Calculated properties

Formula & Symmetry & Case & experimental value & Theory & Remark & Result \\
\hline
Rb12Ag3O5 & P321 & - & - & r2SCAN+rVV10 & - & volumetric mass density 4.26 g/cm3; E_compound − E_competing phases 66 meV atom⁻¹; crystal binding energy relative to isolated atoms 2.46 eV atom⁻¹; DOS at the Fermi level 0.13 per eV per atom \\
ordered In0.5Ga2.5As2 & R3m & electrons in the conduction band & - & r2SCAN + SOC & The undoped crystal's own electrons and holes change the coefficient by 10 μV/K or more up to 10²¹ per cm³ at 300 K, up to 10²¹ at 600 K and up to 10²¹ at 900 K, and the second set's often at heavier doping and lower temperature too. Those values hang on the overlap, and on giving electrons and holes the same relaxation time. r2SCAN can close a real gap. HSE06 gives these bands no gap & S (300 K, doping 1e+18 cm⁻³) -4 μV K⁻¹; S (300 K, doping 1e+19 cm⁻³) -4 μV K⁻¹; S (300 K, doping 1e+20 cm⁻³) -4 μV K⁻¹; S (300 K, doping 1e+21 cm⁻³) -2 μV K⁻¹ \\
BaSrCa2Rh & P4/mmm & - & - & DFT-r2SCAN & - & L* 74; CIELAB a* 1; CIE b* -5; C* (CIELAB color) 5 \\
Y2AgIn2 & P4/mbm & - & - & DFT-r2SCAN & - & magnetization M 0.0 μB per atom \\
CaCdGe & P4/nmm & - & - & DFT-r2SCAN & - & volumetric mass density 5.257 g/cm3; average nearest-neighbour interatomic distance 2.925 Å; a-axis length 4.398 Å; unit-cell parameter c 7.352 Å; average Cd-site bond length (12 nearest neighbors) 3.089 Å \\
MgRuGe & I4mm & - & - & DFT-r2SCAN & - & ε_2^inter(3 eV) 20; ε_2^inter(5 eV) 18 \\
ZnBeSe2 & I-42d & Se on Zn's site, in the growth that favours it most & - & r2SCAN with HSE06 band edges & - & defect formation energy at the valence band maximum (q = +2) 0.95 eV; defect formation energy at the valence band maximum (q = +1) 1.16 eV; defect formation energy at the valence band maximum (q = 0) 1.93 eV; defect formation energy at the valence band maximum (q = -1) 4.01 eV; defect formation energy at the valence band maximum (q = -2) 6.46 eV \\
Pd3Sn(100)/SrO(100) & - & - & - & r2SCAN+rVV10 with HSE06 band edges & this method failed a lab check: a barrier's change between two metals on one substrate & barrier height Φ_Bn 2.55 eV; barrier height Φ_Bp 2.22 eV \\
MgRhPdGa & F-43m & - & - & PET-OMAD-S (machine-learned potential) & - & G_VRH 35.26 GPa; polycrystalline Young's modulus (Hill) 97.87 GPa; C11 156.2 GPa; C12 139.8 GPa; C44 82.50 GPa; Poisson's ratio ν_H in the Hill approximation 0.388 \\
LuH2I & R-3m & - & - & r2SCAN+rVV10 & - & theoretical bandgap 1.7 eV \\
Y6FeSi2S14 & P3 & (10-10) surface, ending in half a plane of Fe over S, S, Y and S, from the bulk band edges & - & DFT-HSE06 & - & CBM depth below vacuum 3.0 eV \\
PtP2 & Pnnm & at 300 K & - & DFT-r2SCAN & - & phonon frequency at 50% of cumulative κ_lat (grain size 100 nm) 119 cm-1; phonon frequency at 90% of cumulative κ_lat (grain size 100 nm) 285 cm-1 \\
IrBi2 & Pnnm & - & - & r2SCAN+rVV10 & - & Fermi-level density of states 0.36 per eV per atom \\
Mn2CoNi & P4/mmm & - & - & DFT-r2SCAN & - & theoretical bandgap 0.0 eV \\
K2Np2PuS6 & C2/m & - & - & r2SCAN+rVV10 & - & Np spin moment magnitude (with SOC) 3.26 μB; Pu spin moment magnitude (with SOC) 4.35 μB; net μ_spin (SOC) 11.59 μB per formula unit \\
GeSe2 & Fdd2 & - & - & r2SCAN+rVV10 and r2SCAN & - & electron Fröhlich coupling constant 1.33; electron polaron stabilization energy 31 meV; m*_pol (electron) 1.9 m₀; Fröhlich coupling constant α for holes 1.89; h⁺ polaron binding energy 44 meV; polaron mass for holes 4.3 m₀ \\
C18H16N4O & C2/c & - & - & r2SCAN+rVV10 & - & E above hull 193 meV atom⁻¹; crystal binding energy relative to isolated atoms 5.14 eV atom⁻¹; volumetric mass density 1.41 g/cm3 \\
KRhSe2 & R3m & +1.5% biaxial strain in the (0001) plane & - & DFT-PBEsol & - & softest optical mode frequency at q = 0 (negative if unstable) 98.00 cm-1 \\
Ca4Ta6O19 & I23 & - & - & r2SCAN+rVV10 & - & V/N 14 Å³/atom \\
Pd4Pt5Zn & P4/mmm & - & - & DFT-r2SCAN & - & spectral reflectance R(λ) at 450 nm 67 %; spectral reflectance R(λ) at 550 nm 73 %; spectral reflectance R(λ) at 633 nm 74 %; spectral reflectance R(λ) at 650 nm 75 % \\
Al & - & - & plasma energy = 14.98 eV, product of resistivity and mean free path = 7.6 10⁻¹⁶ Ω m² (single crystal, by Fuchs' model, residual resistivity against thickness) & DFT-r2SCAN & - & D(E) averaged from about 0.2 eV below to about 0.2 eV above E_F 0.351 states/eV per atom; ⟨v_F⟩ 15.38 10⁵ m/s; direction-averaged Drude plasma frequency 12.35 eV; direction-averaged resistivity scaling figure of merit (ρ_0λ) 5.359 10⁻¹⁶ Ω m² \\
C13H20Br2O5 & P1 & - & - & r2SCAN+rVV10 & - & E above hull 200 meV atom⁻¹; crystal binding energy relative to isolated atoms 4.42 eV atom⁻¹; volumetric mass density 1.83 g/cm3 \\
YSn3 & Cmcm & - & - & DFT-r2SCAN & - & resistivity × MFP, worst axis 37.9 ×10⁻¹⁶ Ω m² \\
melt-quenched amorphous La0.43Al0.22Hf0.18Zr0.17O0.74N0.63 & - & - & - & r2SCAN+rVV10 & a learned potential made the glass; this method failed its lab check; its conductivities tend to be low & k_AF (T = 100 K) 0.372 W/m-K; k_AF (T = 150 K) 0.502 W/m-K; k_AF (T = 200 K) 0.597 W/m-K; k_AF (T = 250 K) 0.663 W/m-K; k_AF (T = 400 K) 0.769 W/m-K; k_AF (T = 500 K) 0.801 W/m-K \\
Ba2IrPtIn4 & Amm2 & - & - & DFT-r2SCAN & metallic, and in good metals electrons carry most of the heat & bulk/shear modulus ratio 1.92; longitudinal speed of sound 3.15 km s⁻¹; speed of sound (transverse waves) 1.75 km s⁻¹; average elastic wave velocity v_m 1.95 km s⁻¹; T_Debye 194 K; lower limit of lattice thermal conductivity 0.41 W/m-K \\
NaCuNiF6 & P-31c & - & - & r2SCAN+U & - & E above hull 0.0 meV atom⁻¹; volumetric mass density 3.90 g/cm3 \\
FrFeSe2 & C2/c & - & - & r2SCAN+rVV10 & - & Fe spin moment magnitude (with SOC) 3.36 μB \\
La3Cu2Al7 & R-3m & - & - & DFT-r2SCAN & - & hyperbolic bandwidth 0.00 eV; average interband contribution to Im(ε) in the 800–2500 nm range 39 \\
CaMgAu5 & I-4m2 & - & - & DFT-r2SCAN & - & number of 5d electrons per gold atom in filled states 9.8; centre of gravity of the occupied Au 5d states with respect to the Fermi energy -4.59 eV \\
Cu3Co3S8 & R-3m & - & - & DFT-r2SCAN & - & average interband contribution to Im(ε) in the 800–2500 nm range 18 \\
Ba3Pd7Ga2 & R-3m & - & - & DFT-r2SCAN & - & ε_2^inter(0.5 eV) 69; ε_2^inter(0.75 eV) 33; ε_2^inter(1 eV) 19; ε_2^inter(1.25 eV) 16; ε_2^inter(1.5 eV) 17; ε_2^inter(2 eV) 16 \\
Ce2PdGa12 & P4/nbm & - & - & DFT-r2SCAN & - & largest magnetic moment from the spin density integrated over an atomic sphere 0.99 μB; energy of the lowest competing magnetic order relative to the lowest altermagnetic order -4.4 meV per magnetic atom \\